DFT results

| Formula | Symmetry | Theory | Result | expt. |
|---|---|---|---|---|
| ZnTe (zinc telluride) | F4̄3m | GGA-PBEsol | volume 27.8 Å³ per atom | volume 28.08 Å³/atom (diffraction) |
| B2 YRh | - | PBEsol with the coupling to phonons | Sommerfeld coefficient γ 2.80 mJ/(mol K²) | - |